Reported measurements

formula	cell volume (experimental) [Å³]
ReO3 (ReO3 type, Pm-3m, 4 atoms per cell)	52.81
BaH2O2 (P21/c, Z = 8, 250 K, diffraction)	499.4
Na2(UO2)SiO4 (I41/acd, 160 atoms per cell, single crystal)	2164
Au3Lu3Sb4 (Au3Y3Sb4 type, I-43d, Z = 4)	919.2